1. K₆Si₂O₇ (P2₁/c): r2SCAN meta-GGA E_form -2.37 eV per atom
2. FePt₂AuO₆ (Cmmm): r2SCAN+U calculated bandgap 0.07 eV
3. fcc strontium: DFT (PBEsol) mean atomic volume 51.8 Å³/atom; vs experiment: volume 56.32 Å³/atom (diffraction)
4. Li₂Mn₃F₈ (P-1): r2SCAN+U E_form -3.00 eV per atom
5. HfZr2O5Te (P-3m1): r2SCAN+rVV10 magnetic moment 0.00 μ_B/atom
6. rock-salt tin monotelluride (Fm-3m), 6 GPa: DFT (PBE) (remark: without LO-TO splitting) ω_max(Γ) 67 cm⁻¹; vs experiment: SnTe (rock salt, Fm-3m) at ambient pressure: zone-centre TO phonon 3.2 meV (4 K)
7. SnSi₃O₈ (C2/m): DFT (PBE) ε(0) 15.4
8. Hg2CdZnPo4 (I-42m): HSE06 hybrid DFT calculated bandgap 0.00 eV
9. ScInN₂ (R3m): DFT (PBE) lowest zone-centre optic mode frequency (negative when imaginary) 108.0 cm⁻¹
10. CaZn₂Sb₂ (P-3m1), 6 GPa: r2SCAN meta-GGA mean atomic volume 23.2 Å³/atom; vs experiment: CaZn2Sb2 (P-3m1) at ambient pressure: volume 25.50 Å³/atom (diffraction)
11. Ni₂PdSn (F-43m), in the Ni₂CuSn lattice: r2SCAN+rVV10 mean density of states in a window of roughly ±0.2 eV centred on EF 0.561 states/eV per atom, average electron speed at the Fermi level 5.910 10⁵ m/s, maximum site-projected spin moment 0.000 μ_B
12. TlTaSe3 (P63mc): HSEsol theoretical density 7.77 g/cm3, decomposition energy ΔEd (compound minus competing phases) 69 meV/atom
13. AgAlSiTe4 (I-4): r2SCAN meta-GGA theoretical density 5.13 g/cm3, decomposition energy ΔEd (compound minus competing phases) -1 meV/atom, E_coh 3.18 eV per atom
14. TiNb₂MoC₄ (P3m1): r2SCAN meta-GGA bulk modulus K 311 GPa
15. GeSn₃O₈ (Pmmm): HSE06@PBE calculated direct gap Eg,dir 2.266 eV
16. fcc copper, -0.8% equibiaxial strain in (001): DFT (PBE) mean atomic volume 11.9 Å³/atom; vs experiment: unstrained Cu (Fm-3m): volume 11.50 Å³/atom (diffraction)
17. TaCo₂Ag (P4/mmm): DFT (PBE) E_form 0.14 eV per atom
18. lithium cadmium vanadate (Cmcm), temperature: 300: r2SCAN meta-GGA lattice thermal conductivity along the most conductive direction at 300 K (BTE, r2SCAN) 6.28 W/mK, isotopically pure average lattice thermal conductivity at 300 K (r2SCAN, BTE) 5.72 W/mK, τ_4ph⁻¹/τ_tot⁻¹ for heat-carrying modes (r2SCAN-BTE, T = 300 K) 8 %, phonon mean-free-path at a normalised accumulated thermal conductivity of 0.5 at 300 K (Peierls–Boltzmann equation, r²SCAN) 34.9 nm, lattice contribution to the thermal conductivity along a at 300 K (Boltzmann transport, r2SCAN functional) 6.28 W/mK, κph(300 K) parallel to b from the Peierls–Boltzmann equation at the r²SCAN level 4.56 W/mK
19. rutile-type palladium(II) fluoride: PBE, unrelaxed mean altermagnetic splitting ⟨ΔE⟩ (GGA-PBE) 0.081 eV, largest altermagnetic splitting between spin-up and spin-down bands in PBE 0.48 eV, max. site magmom (PBE) 1.10 μ_B
20. BaYCuSe3 (Cmcm): r2SCAN+rVV10 calculated bandgap 1.19 eV
21. hexagonal titanium diboride: PET-MAD-S 1.6 (machine-learned potential) (remark: without LO-TO splitting) ω_max(Γ) 808 cm⁻¹
22. PbO (C2/c): r2SCAN+rVV10 pressure coefficient of the mean refractive index 55.46 10⁻³ per GPa, largest stress-optical coefficient 57.5 per TPa, maximum acousto-optic figure of merit M2 for longitudinal waves 241.69 10⁻¹⁵ s³/kg, maximum Brillouin figure of merit n⁷p²/(ρv) 1603.5 10⁻⁹ m² s/kg
23. K₆Mn₇Sb₃O₁₈ (P1): r2SCAN+U mean atomic volume 14.0 Å³/atom
24. Heusler LuPt₂In: r2SCAN meta-GGA bulk modulus K 146 GPa